First-principles data

[r2SCAN+D3(BJ)] Ti2SnAsTe2 (space group P-4m2, No. 115): lowest optical phonon at the zone centre (negative if imaginary) = 76.08 cm⁻¹
[r2SCAN+SOC] Sr3ZnNb2O9 (space group P-3m1), holes: highest power factor over relaxation time (300 K) = 64 ×10¹⁰ W/(m K² s), highest power factor over relaxation time (600 K) = 110 ×10¹⁰ W/(m K² s), highest power factor over relaxation time (900 K) = 120 ×10¹⁰ W/(m K² s)
[LC-ωPBE] monoclinic GeP, structure relaxed with r2SCAN+rVV10: calculated least direct gap = 5.56 eV; vs lab value: band gap = 0.9 eV
[DFT-r2SCAN] CaNi4As3 (space group P4/mmm): unscreened plasma energy of free electrons = 4.49 eV, least unscreened plasma energy over polarisations = 3.77 eV, lowest plasmon = 18.18 eV, plasmonic quality −ε1/ε2 at 633 nm = 0.17, sunlight absorbed by an opaque piece = 44 %, daylight through a 10 nm film = 36 %
[DFT-r2SCAN] KPt5 (space group P6/mmm, No. 191): energy of formation = -0.13 eV/atom
[r2SCAN with HSE06 band edges] TiSi3 electrode on a-HfO2 (remark: a learned potential made the glass; doubtful): hole barrier = 4.05 eV
[r2SCAN+rVV10 with HSE06 band edges] Cd(0001) coating on baddeleyite-structured HfO2(001): electron barrier = 1.46 eV
[DFT-r2SCAN] Zr9Mo4O3(10-10) slab (space group P63/mmc, No. 194), Zr4Mo termination above 2 Mo: work function = 3.87 eV
[DFT-HSE06] gamma-CuI (space group F-43m, No. 216): calculated band gap = 2.60 eV; vs lab value: band gap = 2.95 eV (sphalerite, 298 K, direct)
[DFT (LDA)] ScGe2TaO6 (space group Amm2, No. 38): energy of formation = -2.58 eV/atom
[r2SCAN and r2SCAN+rVV10] BaZnSnS4 (space group Fdd2, No. 43): static permittivity = 8.5
[DFT-r2SCAN] Ag5GaSn (space group C2/c): resistivity times mean free path along worst axis = 18.5 ×10⁻¹⁶ Ω m²
[DFT-r2SCAN] CsLi6TaO6 (space group R-3m, No. 166): volume = 10.5 Å³/atom
[r2SCAN with HSE06 band edges] AgGeSiP3 (space group Cm, No. 8), point defect Vac_{P}, Wyckoff position 2a at (0.5, 0, 0.29), chemical potentials most favourable to the defect: formation energy with Fermi level at valence band top (charge 0) = 0.48 eV, formation energy with Fermi level at valence band top (charge -1) = 0.53 eV, formation energy with Fermi level at valence band top (charge -3) = 1.60 eV
[DFT-r2SCAN] TaSn2 (space group I4/mcm, No. 140): absorption of a small sphere in water (400 to 700 nm) = 12 μm²/μm³, absorption of a small sphere in water (700 to 1350 nm) = 6.1 μm²/μm³
[vdW-DF-cx] Pb2Sn3HgS6 (space group P1), neutral S-on-Sn antisite (site 1 of 3), 36-atom cell, from the pure elements (remark: doubtful: it includes the strain energy of another functional's geometry): defect formation energy = 1.74 eV
[DFT-r2SCAN] BaCaZnF6 (space group Imma, No. 74): elastic constant (C11) = 105 GPa, elastic constant (C12) = 56.2 GPa, elastic constant (C13) = 34.7 GPa, elastic constant (C22) = 144 GPa, elastic constant (C23) = 58.2 GPa, elastic constant (C33) = 139 GPa
[MS2] Ba6Se3TeS2 (space group C2/m, No. 12) (remark: doubtful): hole mass (harmonic mean over directions) = 0.580 m_e
[Meep, on r2SCAN with the gap of G₀W₀@r2SCAN] Rb3Y2ScSe3S3 (space group C2/m, No. 12), gap: G0W0, wavelength: 193, period: 100, width: 30, height: 150: wire-grid extinction ratio at 193 nm = 31.5 dB, wire-grid transmittance at 193 nm = 30 %
[DFT-PBEsol] Sc2O2Se (space group P-3m1, No. 164), -3% [0001] uniaxial strain (remark: without LO-TO splitting): top optical phonon = 511 cm-1
[DFT-r2SCAN] La2RhAuZn (space group P21/m, No. 11): states at the Fermi level = 0.59 per eV per atom
[DFT-HSE06] CaTm2O4 (space group Fd-3m, No. 227) (remark: 4f moments left out): net moment = 0.00 μB/atom
[DFT-PBEsol] Au2Ge2BiSb (space group Pm, No. 6), +1% strain along [001], no Poisson relaxation: lowest optical phonon at the zone centre (negative if imaginary) = 37.93 cm⁻¹
[r2SCAN+rVV10 shifted to the HSE06 gap] Al7Te10 (space group R32, No. 155): calculated onset above band gap = 0.16 eV, onset of direct absorption at 10 per μm = 3.19 eV, direct absorption at 589 nm = 0.00 per μm, efficiency of an ideal solar cell 0.5 μm thick by direct absorption = 13.2 %
[r2SCAN+rVV10] RuOI2 (space group Immm, No. 71): plasma frequency = 0.79 eV, rms Fermi velocity = 2.38 ×10⁵ m/s, resistivity times mean free path = 201 ×10⁻¹⁶ Ω m², lowest plasma frequency = 0.74 eV, highest plasma frequency = 0.81 eV, resistivity times mean free path along best axis = 191 ×10⁻¹⁶ Ω m²
[DFT-r2SCAN] BiVSe2 (space group C2, No. 5): volume = 24.7 Å³/atom
[DFT-r2SCAN] CsGaUO2(PO4)2 (space group P-1): bulk modulus = 32 GPa
[DFT-r2SCAN] YCu6Si2 (space group P4/mmm, No. 123): bulk modulus = 136 GPa
[DFT-r2SCAN] ZnGaAlSe4 (space group I-4, No. 82) (remark: signs depend on the cell's orientation): second-harmonic coefficient (d14) = 21.7 pm/V, second-harmonic coefficient (d31) = 0.99 pm/V
[DFT-r2SCAN] Ta2Cu3Ge (space group P63/mmc, No. 194): plasma frequency = 3.47 eV, rms Fermi velocity = 2.83 ×10⁵ m/s, resistivity times mean free path = 12.5 ×10⁻¹⁶ Ω m², lowest plasma frequency = 2.69 eV, highest plasma frequency = 4.64 eV, resistivity times mean free path along best axis = 7.03 ×10⁻¹⁶ Ω m²
[DFT-r2SCAN] Y4Pd2InGe4 (space group C2/m, No. 12): shear modulus = 55 GPa, Young's modulus = 139 GPa
[r2SCAN+U shifted to the HSE06 gap] Sr2MnHfO6 (space group I4/m): onset of direct absorption at 1 per μm = 3.81 eV, calculated onset above band gap = 0.35 eV, onset of direct absorption at 10 per μm = 3.95 eV, direct absorption at 589 nm = 0.00 per μm, efficiency of an ideal solar cell 0.5 μm thick by direct absorption = 0.3 %